Simulation summary

## CaBr2·H2O (Imm2)
HSE06 hybrid DFT results
calculated minimum direct band gap: 5.63 eV

## Ba3Al2O5Br2 (I4/mmm)
r²SCAN0 results
calculated minimum direct band gap: 5.94 eV
theoretical density: 5.47 g/cm3

## CaLu2ZrN4 (Fmm2)
HSE06 hybrid DFT results
calculated minimum direct band gap: 1.55 eV

## SrMgZnN2 (Pnma)
HSEsol results
calculated minimum direct band gap: 2.67 eV
theoretical density: 5.20 g/cm3
energy relative to the most stable decomposition products: 88 meV per atom

## LaHSe (P-6m2)
HSE06 hybrid DFT results
calculated minimum direct band gap: 3.22 eV

## BaAl2Te4 (P4/nbm)
HSE06 hybrid DFT results
calculated minimum direct band gap: 2.26 eV

## sylvanite (AgAuTe4)
HSE06 hybrid DFT results
calculated minimum direct band gap: 0.69 eV

## Cd2SiTe4 (I-4)
HSEsol results
calculated minimum direct band gap: 1.84 eV
theoretical density: 5.72 g/cm3
energy relative to the most stable decomposition products: 4 meV per atom

## K2NaSn3Bi3 (P6_3mc), ISPIN = 1
r2SCAN meta-GGA results
calculated minimum direct band gap: 0.20 eV

## Sc2O2(SO4) (C2/c)
HSE06 hybrid DFT results
calculated minimum direct band gap: 5.75 eV

## diantimony trioxide (P2_1/c)
r2SCAN meta-GGA results
calculated minimum direct band gap: 2.49 eV
experimental value: Sb2O3 (Pccn): optical gap = 3.32 eV (taking the transition as direct, at an unstated temperature, by diffuse reflectance, on a powder)

## Ga5P6H3 (P1)
HSE06 hybrid DFT results
calculated minimum direct band gap: 2.22 eV

## K4ZnSb2 (R-3m)
r²SCAN+rVV10 results
calculated minimum direct band gap: 1.32 eV

## KAsS2 (Pc)
HSE06 hybrid DFT results
calculated minimum direct band gap: 2.47 eV

## Rb2P3 (Fmmm)
HSE06 hybrid DFT results
calculated minimum direct band gap: 1.35 eV

## manganese trifluoride (C2/m)
HSE06 hybrid DFT results
calculated minimum direct band gap: 4.00 eV
theoretical density: 3.35 g/cm3
experimental value: MnF3 (triclinic, distorted rhombohedral, P-1): density = 3.66 g/cm³ (powder, X-ray diffraction)

## Cu3Hg2S2Cl3 (Imm2)
HSE06 hybrid DFT results
calculated minimum direct band gap: 1.08 eV

## stannite Cu2HgGeTe4 (I-42m)
HSE06 hybrid DFT results
calculated minimum direct band gap: 0.42 eV

## InBO2 (R3)
HSE06 hybrid DFT results
calculated minimum direct band gap: 0.73 eV

## lead hydroxide chloride (P6_3mc)
HSE06 hybrid DFT results
calculated minimum direct band gap: 4.50 eV

## rubidium metaphosphate (Pbcm)
HSE06 hybrid DFT results
calculated minimum direct band gap: 7.24 eV

## CaAl2O(BO3)2 (R32)
HSE06 hybrid DFT results
calculated minimum direct band gap: 6.55 eV

## Li4BiS2Cl3 (R-3m)
HSE06 hybrid DFT results
calculated minimum direct band gap: 2.56 eV

## SrNdFeO4 (Cmcm)
r²SCAN+U results
remark: 4f levels left out
calculated minimum direct band gap: 2.51 eV

## arsenious acid (R3)
HSE06 hybrid DFT results
calculated minimum direct band gap: 6.47 eV

## Ga4(NH3)(NH2)Cl9 (P1)
HSE06 hybrid DFT results
calculated minimum direct band gap: 5.35 eV

## Pb4ZnTe5 (P3m1)
HSE06 hybrid DFT results
calculated minimum direct band gap: 1.29 eV

## SbB3S6 (Cc)
HSE06 hybrid DFT results
calculated minimum direct band gap: 3.16 eV

## Sr3Si2As4 (C2/c)
HSE06 hybrid DFT results
calculated minimum direct band gap: 1.54 eV

## SmNbO4 (C2/c)
r2SCAN meta-GGA results
remark: 4f levels left out
calculated minimum direct band gap: 4.30 eV
experimental value: band gap = 4.95 eV (monoclinic fergusonite, powder, UV-vis diffuse reflectance)

## Y(OH)2Cl (P2_1/m)
r²SCAN+rVV10 results
calculated minimum direct band gap: 5.19 eV

## Na2Zn6O7 (P-6)
HSE06 hybrid DFT results
calculated minimum direct band gap: 2.69 eV